* tetragonal ordered Mg₀.₆Zn₀.₄O [No. 139]: HSE06+BSE refractive index n at 589 nm with electron-hole interaction 1.924
* monoclinic Rb₂SnMg₂Te₄ [No. 12]: PET-OMAD-S (machine-learned potential) compression modulus 20 GPa
* monoclinic Gd₂Si₂O₇ [No. 12]: SevenNet-l3i5+D3(BJ) (machine-learned potential) volume 13.5 Å3/atom; vs experiment: Gd2Si2O7 (P-1): volume = 12.29 Å³/atom (diffraction)
* C2H6N4S2 [C2/c]: G₀W₀@r2SCAN computed difference between the direct and fundamental G0W0 band gaps without excitonic effects 0.15 eV